DFT results

r2SCAN+rVV10 gives C18H26CuN4O4 (P-1) a nearest neighbours (H–C) of 1.08 Å, a nearest neighbours (C–O) of 1.24 Å, a nearest neighbours (N–C) of 1.34 Å and a nearest neighbours (Cu–O) of 1.97 Å. HSE06+D3 predicts that pyrite-type nickel diselenide (remark: D3 may have made this false) has a lattice constant a of 5.976 Å. When NiSe2 (Pa-3) is measured, a = 5.96 Å (powder). DFT-LDA gives NiZrGeAs (P4/nmm) a net moment of 0.0 μB per atom. HSE06 hybrid DFT gives the C_Ga-Mn_Ga associate in gallium nitride a net spin moment (charge +3) of 2 μB, a net spin moment (charge +2) of 3 μB, a net spin moment (charge +1) of 4 μB and a net spin moment (charge 0) of 5 μB. r2SCAN meta-GGA predicts that NiAl (C2/m) (remark: without LO-TO splitting) has a top optical phonon of 399 cm⁻¹. r2SCAN+rVV10 gives Cs5TcO4Cl2 (Amm2) an energy above hull of 80 meV/atom, a cohesive energy of 3.94 eV/atom and a density of 4.31 g/cm³. r2SCAN meta-GGA predicts that NbNi4Ru (F-43m) has a colour CIELAB (L*) of 83, a colour CIELAB (a*) of 2, a colour CIELAB (b*) of 0.00 and a colour CIELAB (C*) of 2. r2SCAN meta-GGA predicts that MgNi4P2 (R-3m) has an energy of formation of -0.5 eV per atom.